Computed values

formula, space group, system, measured, functional, remark, cell volume per atom [A^3/atom]
PtIr₈Mn₃B₄, "R3m, rhombohedral", -, -, DFT (r2SCAN), -, 12.5
Ni₃Pt₄W₂, "C2/m, monoclinic", "ε_[100] = -2.4%, uniaxial", -, DFT-PBEsol, -, 13.4
Ba2BS6, P21/c, -, "volume 25.32 Å³/atom (296 K, diffraction)", r²SCAN+rVV10, -, 25.1
SiSb₄, "P3̄m1, trigonal", -, -, r²SCAN+rVV10, -, 28.8
Ge3Si3C2, Pmm2, at 4.5 GPa, -, N12, -, 14.9
CdS, P3121, -, CdS (F-43m): volume 24.81 Å³/atom (diffraction), hybrid DFT (HSE06), doubtful, 22.6
TiNb₄C₃, "P6₃/mmc, hexagonal", -, -, PET-MAD-S 1.6 (machine-learned potential), -, 13.3
Bi₃Be₄Cs, "P4/mmm, tetragonal", -, -, DFT-PBEsol, -, 24.2
AcRhPuO6, P312, -, -, DFT (r2SCAN), -, 15.1
Ni₄CoLa, "Cmmm, orthorhombic", -, -, DFT (r2SCAN), -, 14.2
Ni12O13, C2/m, -, -, r²SCAN+U+rVV10, -, 9.2
BaB₆, "Pm3̄m, cubic", -, volume 11.11 Å³/atom (diffraction), r²SCAN0, -, 11.0
Cu₆Mg₅Sc, "Cmmm, orthorhombic", -, -, DFT (r2SCAN), -, 15.6
BaAs₂Bi, "C2/m, monoclinic", -, -, HISS, -, 31.4
Ag₃CuTi₂, "P6̄m2, hexagonal", -1.5% isotropic strain within the (112̄0) plane, -, DFT-PBEsol, -, 15.3
Sn4SbSeS2, P2/m, -, -, r²SCAN+rVV10, -, 25.6
Hf₂OCl₅, "I4/mmm, tetragonal", +2% isotropic strain within the (001) plane, -, DFT-PBEsol, -, 27.8
L12 SnPd₃, "Pm3̄m, cubic", -, volume 15.61 Å³/atom (diffraction), DFT-PBEsol, -, 15.7
La2Cu3Zn5, Ibam, -, -, DFT (r2SCAN), -, 18.2
AlCu₂Ni₂, "I4/mmm, tetragonal", +2% isotropic strain within the (001) plane, -, DFT-PBEsol, -, 11.3
wurtzite-stannite ZnCu₂GeS₄, "Pmn2₁, orthorhombic", -, -, DFT (r2SCAN), -, 18.5
SnRhTe, "P2₁/c, monoclinic", -, -, MACE-MPA-0 (machine-learned potential), -, 23.0
PbCuF₆, "P3̄, trigonal", -, -, SevenNet-0 (machine-learned potential), doubtful: it relaxed to a cell whose proportions differ from the given one's by over 8%, 15.9
GaSiO₃, "P3̄1m, trigonal", -, -, hybrid DFT (HSE06), -, 11.4